Formula; Symmetry; System; measured; Functional; Remark; Result
Zn2InGa6; P4/mmm; -; -; DFT-r2SCAN; -; formation enthalpy 0.1 eV/atom
orthorhombic Fe5PtPdNi3; #38; -; -; DFT-r2SCAN; -; calculated energy band gap 0.0 eV
defect chalcopyrite CdAl2Te4; I-4; interstitial H; -; r²SCAN+rVV10 with HSE06 band edges; -; "E(+/-) - E_VBM 1.20 eV; E_CBM - E(+/-) 1.37 eV"
cuspidine-type La4Ga2O9; -; 300 K; -; DFT-r2SCAN; -; "phonon frequency below which 50% of the heat is carried 38 cm⁻¹; phonon frequency below which 90% of the heat is carried 116 cm⁻¹"
orthorhombic Ba6Si5N2; #59; -; -; DFT-r2SCAN; -; "plasma frequency 1.73 eV; square root of the mean-square Fermi velocity 4.05 ×10⁵ m/s; ρ_0λ product 69.6 ×10⁻¹⁶ Ω m²; minimum plasma frequency 0.43 eV; largest principal plasma frequency 2.93 eV; resistivity × MFP along the best axis 24.9 ×10⁻¹⁶ Ω m²"
orthorhombic LiBNH5; #61; mobile holes (h⁺); -; HSE06 with spin–orbit coupling; -; "S at carrier concentration 1e+18 cm⁻³ and T = 300 K 713 μV/K; S at carrier concentration 1e+19 cm⁻³ and T = 300 K 515 μV/K; S at carrier concentration 1e+20 cm⁻³ and T = 300 K 317 μV/K; S at carrier concentration 1e+21 cm⁻³ and T = 300 K 123 μV/K"
alpha-VIr; #65; -; -; SG4; doubtful: the average over energy may be far from the value at the Fermi level itself, and can even change the other way; mean density of states in a window of roughly ±0.2 eV centred on E_F 0.678 states/eV per atom
orthorhombic V12Si3As; #47; -; -; DFT-r2SCAN; -; incompressibility 208 GPa
BaMg2PdAl; P4/mmm; -; -; DFT-r2SCAN; -; "electric field gradient asymmetry η at the palladium nucleus 0.00; Pd quadrupolar coupling magnitude 45.3 MHz; highest nuclear quadrupole resonance frequency of palladium 13.6 MHz; main component V_zz of the EFG tensor at Al -5.32 ×10²¹ V/m²; electric field gradient asymmetry η at the aluminum nucleus 0.00; Al quadrupolar coupling magnitude 18.9 MHz"
Sc7GaS5; Cmcm; -; -; DFT-HSE06; -; calculated energy band gap 0.0 eV
rhombohedral Sr4YN3; #166; spin-orbit: if heavy; -; phonons alone in r²SCAN, at 300 K; -; "phonon contribution to the electrical resistivity at room temperature at the r2SCAN level, with any spin-orbit coupling (SOC) correction included 6.94 μΩ-cm; r2SCAN electron mean free path at room temperature, including any spin-orbit correction 64.4 nm"
orthorhombic WO(PO4); #33; -; -; DFT-HSE06; -; calculated minimum direct band gap 0.83 eV
tetragonal SrNbO2N; #132; -; SrNbO2N (alloy, I4/mcm): band gap 1.9 eV (optical absorption edge); DFT-HSE06; -; "calculated minimum direct band gap 1.35 eV; calculated E_g (with SOC) 1.31 eV"
rhombohedral ordered NaSn0.5Ge0.5Cl3; #146; -; -; r²SCAN+rVV10; -; "number of 3p electrons per chlorine atom in filled states 5.5; occupied Cl 3p band centre relative to the VBM -2.31 eV"
Ga4GeSb2Se; I-4; -; -; G₀W₀@r²SCAN (with r²SCAN's spin-orbit coupling added); -; "calculated lowest direct energy gap at the G0W0 level including spin–orbit interaction 0.64 eV; smallest vertical gap minus band gap by single-shot GW including spin-orbit effects 0.00 eV"
trigonal CsAgFe2Br8; #147; -; -; r²SCAN+U+rVV10; -; "energy above the convex hull 3 meV/atom; ρ 4.37 g cm⁻³"
tetragonal ordered ZnSn0.5Si0.5As2; #82; Sn vacancy, at the chemical potential limit most favorable to the defect; -; r²SCAN with HSE06 band edges; further charges may be stable; defect formation energy at the valence band maximum (q = -4) 6.71 eV
diamond(111) contacted by ZrGa2; -; -; -; DFT-r2SCAN; -; energy per unit interface area 3.03 J/m2
cubic BiRhS; #198; -; -; DFT-r2SCAN; -; "frequency of the most intense Raman mode 167 cm⁻¹; percentage of the total Raman spectral area in the strongest line 52; Raman scattering efficiency of the most intense mode 93000 ×10⁻⁹ per cm per sr; Raman efficiency (total) 180000 ×10⁻⁹ per cm per sr; average electronic dielectric constant 24.54"
triclinic ZnFeP2O7; #2; -; -; r²SCAN+U; -; "electron DOS effective mass 0.71 m_e; 300 K effective density of conduction-band states N_C 1.5e+19 cm^-3; energy of the next same-spin conduction band above the lowest conduction band 0.16 eV; density of states effective mass of holes 31 m_e; effective valence band density of states (300 K) 4.3e+21 cm^-3; energy separation to the next valence band of the same spin 0.01 eV"
rhombohedral NbV2W2; #166; -; -; DFT-r2SCAN; -; DOS at the Fermi level 1.07 per eV per atom
tetragonal RaCu2O2; #141; -; -; DFT-HSE06; -; "calculated minimum direct band gap 2.60 eV; calculated E_g (with SOC) 2.57 eV; calculated minimum vertical band gap in the presence of SOC 2.57 eV"
InP(110) contacted by AuGa2; -; -; -; r²SCAN with HSE06 band edges; "this method failed a lab check: a barrier's change between two contacts on one III–V crystal; this method failed a lab check: a barrier's change between two nitrides or other such compounds on Si or Ge"; "φ_Bn 0.387 eV; φ_Bp 0.949 eV"
CdxZn1−xGeP2 (x = 0.625); #122; random substitutional alloy; -; DFT-HSE06; -; calculated E_g (with SOC) 1.81 eV
orthorhombic SiS; #36; -; -; r²SCAN with spin–orbit coupling; The undoped crystal's own electrons and holes change the coefficient by 10 μV/K or more up to 10¹⁹ per cm³ at 600 K and up to 10¹⁹ at 900 K, and the second set's often at heavier doping and lower temperature too. Those values, of which some even have their sign reversed, hang on the gap, and on giving electrons and holes the same relaxation time. r2SCAN usually makes a gap too narrow. HSE06 gives these bands a gap of 0.83 eV; "undoped electrical conductivity over relaxation time along the c axis at room temperature 0.0060 ×10¹⁸ per Ω m s; undoped electrical conductivity over relaxation time along the c axis at 600 K 0.49 ×10¹⁸ per Ω m s; undoped electrical conductivity over relaxation time along the c axis at 900 K 2.7 ×10¹⁸ per Ω m s"
Na14Mn2O9; P-3; -; -; r²SCAN+U; -; local magnetic moment on Mn 4.01 μB
monoclinic Na3TcO4; #13; -; -; DFT-r2SCAN; -; Curie–Weiss temperature 88 K
orthorhombic KHSi2O5; #62; -; KHSi2O5 (phase not stated): density 2.417 g/cm³ (288 K); DFT-r2SCAN; -; "modulus of elasticity in shear 25.0 GPa; Young's modulus 61.7 GPa; Poisson ratio (ν) 0.23; ρ 2.43 g cm⁻³; bulk modulus (K) 37.2 GPa; elastic anisotropy index Aᵁ 0.57"
Hf9InAl2; P4/mmm; -; -; DFT-r2SCAN; -; "number of 5d electrons per hafnium atom in filled states 3.1; barycentre of the filled part of the Hf 5d band referenced to the Fermi energy -1.70 eV; number of 5s electrons per indium atom in filled states 1.0; barycentre of the filled part of the In 5s band referenced to the Fermi energy -6.63 eV; number of 5p electrons per indium atom in filled states 2.4; barycentre of the filled part of the In 5p band referenced to the Fermi energy -2.78 eV"
cubic Ni7Al; #225; -; -; SevenNet-0 (machine-learned potential); -; "isotropic aggregate V_P 5.965 km/s; polycrystalline transverse sound velocity 3.076 km/s; θ_D^el 463.6 K"
Os(0001) on MoN(10−10) (δ-MoN structure); -; -; -; r²SCAN+rVV10; -; "reversible work per unit area to separate the interface into two free surfaces 3.62 J/m2; work of adhesion (lesser of the work of separation and twice the metal surface energy) 3.62 J/m2; equilibrium wetting angle θ_eq 90 degrees; interfacial distance 1.88 Å"
monoclinic LaAgC; #12; -; -; DFT-r2SCAN; -; "⟨V_Bader⟩(La) 22.8 Å³; ⟨V_Bader⟩(Ag) 24.1 Å³; ⟨V_Bader⟩(C) 15.6 Å³"